DFT results

| Compound | Symmetry | Case | Functional | Remark | Net magnetic moment [μB/atom] | experiment |
|---|---|---|---|---|---|---|
| Ra₂LuAmO₆ | Fm3̄m, #225 | - | DFT (r2SCAN) | - | 0.00 | - |
| ScFeGa₃ | Pm3̄m, #221 | - | DFT (r2SCAN) | - | 0.00 | - |
| Mn2Si | P63/mmc | - | DFT (r2SCAN) | - | 2.01 | - |
| FeSc₇Cl₁₂ | R3̄, #148 | - | DFT (r2SCAN) | - | 0.00 | - |
| NiPt | P2/m, #10 | +3% axial strain in the [001] direction | HISS | - | 0.73 | unstrained Ni0.5Pt0.5 (alloy, Fm-3m): saturation moment per atom 0.22 μB (average moment per atom) |
| Cu₂Cr₃NbS₈ | P222₁, #17 | - | DFT (r2SCAN) | - | 0.00 | - |
| Ba₃La₂Cr₂Ti₃O₁₅ | Cmmm, #65 | - | r2SCAN+U | - | 0.00 | - |
| HfCrFeAl | F4̄3m, #216 | - | mBEEF | doubtful | 0.75 | - |
| CaNi2As2 | I4/mmm | - | r2SCAN+rVV10 | - | 0.00 | - |
| CrNi₅Zn₄(110) slab | P4/mmm, #123 | film thickness 5.5 Å | DFT (PBEsol) | doubtful | 0.13 | - |
| WMo₃Se₈ | P6̄m2, #187 | - | r2SCAN+D4 | - | 0.00 | - |
| manganese monosulfide (MnS) | Cmc2₁, #36 | - | DFT-LDA | - | 0.00 | - |
| Hf₆Os₅Hg | P4/mmm, #123 | - | DFT (PBEsol) | - | 0.00 | - |
| rubidium hexafluororuthenate(V) (RbRuF₆) | R3̄m, #166 | - | MGGAC | - | 0.38 | - |
| Ti₂Si₂O₇ | C2/m, #12 | - | r2SCAN+U | - | 0.00 | - |
| cubic double perovskite Sr₂MnWO₆ | - | - | r2SCAN+U | - | 0.00 | - |